Calculated properties

r²SCAN+U run on MgV4O5 (#12) finished: maximum local magnetic moment = 1.99 μB, net magnetization = 0.00 T, energy change from FM to the most stable non-FM ordering = -197 meV per magnetic atom
r²SCAN run on Ca3RuO5 (#19) finished: maximum local magnetic moment = 1.10 μB, net magnetization = 0.00 T, energy change from FM to the most stable non-FM ordering = -2 meV per magnetic atom
r²SCAN run on Gd2W3O12 (#60) (remark: the magnetic order is undecided) finished: maximum local magnetic moment = 6.86 μB, net magnetization = 0.00 T, energy change from FM to the most stable non-FM ordering = 0.0 meV per magnetic atom
r²SCAN+rVV10 run on La2V5Sb3 (P-3m1) finished: maximum local magnetic moment = 1.14 μB, net magnetization = 0.00 T, magnitude of the spin polarization at the Fermi level = 0.00 %, energy change from FM to the most stable non-FM ordering = -12 meV per magnetic atom
r²SCAN+rVV10 run on NbVSe6 (#6) finished: maximum local magnetic moment = 1.30 μB, net magnetization = 0.00 T, magnitude of the spin polarization at the Fermi level = 0.00 %, energy change from FM to the most stable non-FM ordering = -26 meV per magnetic atom
r²SCAN run on NbCo (#62) finished: maximum local magnetic moment = 1.12 μB, net magnetization = 0.00 T, magnitude of the spin polarization at the Fermi level = 0.00 %, energy change from FM to the most stable non-FM ordering = -39.9 meV per magnetic atom
r²SCAN run on Eu2HfN3 (P-3m1) (remark: the magnetic order is undecided) finished: maximum local magnetic moment = 6.34 μB, net magnetization = 1.75 T, magnitude of the spin polarization at the Fermi level = 98 %, energy change from FM to the most stable non-FM ordering = 1 meV per magnetic atom
r²SCAN run on Ti3Ni20P6 (#160) (remark: the magnetic order is undecided) finished: maximum local magnetic moment = 0.48 μB, net magnetization = 0.09 T, magnitude of the spin polarization at the Fermi level = 9 %
GGA-PBEsol run on LaCo2Ga (Pmma) (remark: the magnetic order is undecided) finished: maximum local magnetic moment = 0.91 μB, net magnetization = 0.24 T, magnitude of the spin polarization at the Fermi level = 49 %, energy change from FM to the most stable non-FM ordering = 2 meV per magnetic atom
r²SCAN run on NbMnGe (#189) finished: maximum local magnetic moment = 3.29 μB, net magnetization = 0.00 T, magnitude of the spin polarization at the Fermi level = 0.00 %, energy change from FM to the most stable non-FM ordering = -37 meV per magnetic atom
HSE run on HoFeO3 perovskite (remark: 4f moments left out) finished: maximum local magnetic moment = 3.98 μB, net magnetization = 0.00 T, energy change from FM to the most stable non-FM ordering = -188 meV per magnetic atom; vs lab value: ordered moment = 7.5 μB (for Ho, 1.25 K, neutron powder diffraction), saturation magnetisation = 0.0091 T (orthoferrite, weak net moment)
r²SCAN run on NiTa2N3 (P63/mcm) (remark: the magnetic order is undecided) finished: maximum local magnetic moment = 1.49 μB, net magnetization = 0.37 T, magnitude of the spin polarization at the Fermi level = 47 %, energy change from FM to the most stable non-FM ordering = 4 meV per magnetic atom
r²SCAN run on RbO2 (#71) (remark: the magnetic order is undecided) finished: maximum local magnetic moment = 0.32 μB, net magnetization = 0.20 T
r²SCAN+rVV10 run on ScCr2As2 (#129) (remark: the magnetic order is undecided) finished: maximum local magnetic moment = 3.30 μB, net magnetization = 0.00 T, magnitude of the spin polarization at the Fermi level = 0.00 %, energy change from FM to the most stable non-FM ordering = -282 meV per magnetic atom
r²SCAN+rVV10 run on GaCr8Te16 (#164) finished: maximum local magnetic moment = 3.09 μB, net magnetization = 0.00 T, magnitude of the spin polarization at the Fermi level = 0.00 %, energy change from FM to the most stable non-FM ordering = -5 meV per magnetic atom
r²SCAN+U run on Mn2TiO6 (#58) finished: maximum local magnetic moment = 2.57 μB, net magnetization = 0.00 T, energy change from FM to the most stable non-FM ordering = -21 meV per magnetic atom